Computed values

compound; symmetry; case; theory; Sommerfeld parameter γ [mJ/(mol K²)]; measured
As₂LaNiTi; I-4m2, tetragonal; -; PBEsol+DMFT; 13.220; -
NbO; Pm-3m, cubic; +3% biaxial strain in (110), no Poisson relaxation; PBEsol+DMFT; 3.078; unstrained NbO (ordered defect NaCl, Pm-3m): Sommerfeld coefficient = 2.48 mJ/(mol K²)
RhCuTe4; P2/m; +0.8% uniaxial strain along [100]; PBEsol+DMFT; 4.560; -
NiPtSb₂Sc₂; P-4m2, tetragonal; -; PBEsol+DMFT; 0.408; -
CrRuFe2; P4/mmm; -; PBEsol+DMFT; 20.528; -
VW; Cmmm, orthorhombic; -; PBEsol+DMFT; 5.328; -
Co8FeRu5Ni2; I-42m; -; PBEsol+DMFT; 121.98; -
IrNiSnZr; R3m, rhombohedral; -; PBEsol+DMFT; 10.324; -
Ru₂Se₇Sr₃; I4/mmm, tetragonal; -; PBEsol+DMFT; 26.83; -
Co₂GeSnZn₂; Amm2, orthorhombic; superlattice with 1/1 periodicity; PBEsol+DMFT; 11.910; -
AlCoCu(100) slab; P2₁/m, monoclinic; thickness t = 7.7 Å; PBEsol+DMFT; 36.06; -
AuNiSn₄; P4/mmm, tetragonal; -; PBEsol+DMFT; 6.150; -
2H-NbS₂; -; uniaxially strained by +3% along [11-20]; PBEsol+DMFT; 8.106; NbS2 (P63/mmc): Sommerfeld coefficient = 18.39 mJ/(mol K²) (below 10 K, from the heat capacity, on a polycrystal)
MgNi₃PdPt₄; Fmm2, orthorhombic; -; PBEsol+DMFT; 45.504; -
Co2PtAl4; C2/m; -; PBEsol+DMFT; 7.658; -
PV; I4₁md, tetragonal; same cell size and shape as WP; PBEsol+DMFT; 0.958; -
Co₃Mo₂Pt₄; C2/m, monoclinic; -; PBEsol+DMFT; 47.781; -
TiPt5P; P4/mmm; -; PBEsol+DMFT; 11.158; -
Zr2Co3Ni3; Pmmm; -; PBEsol+DMFT; 51.856; -
HfHg₂Pd; P4/mmm, tetragonal; -; PBEsol+DMFT; 7.360; -
CuTi₂Zn; Cmmm, orthorhombic; -; PBEsol+DMFT; 23.016; -
GeNb₂Se₂; R-3m, rhombohedral; -; PBEsol+DMFT; 7.185; -
Co3Ni; I4/mmm; -; PBEsol+DMFT; 66.64; -
Al₂Co₂SiSn; Imma, orthorhombic; -; PBEsol+DMFT; 14.202; -
CdCoRhTi; F-43m, cubic; -; PBEsol+DMFT; 2.544; -
VCo2; Immm; on the lattice of WCo2; PBEsol+DMFT; 23.166; -
CuNiSn₄; P4/mmm, tetragonal; sheared by +3.6% between the [110] and [001] axes; PBEsol+DMFT; 4.884; -
Fe₂S₃Tl; Cmcm, orthorhombic; -; PBEsol+DMFT; 10.374; -
PtCoAl; P63/mmc; -; PBEsol+DMFT; 11.130; -
VW₂; I4/mmm, tetragonal; -; PBEsol+DMFT; 3.258; -
B2 InRh; -; -2% isotropic strain within the (001) plane; PBEsol+DMFT; 1.714; -
CoNNi₂Pd; P4/mmm, tetragonal; -; PBEsol+DMFT; 90.90; -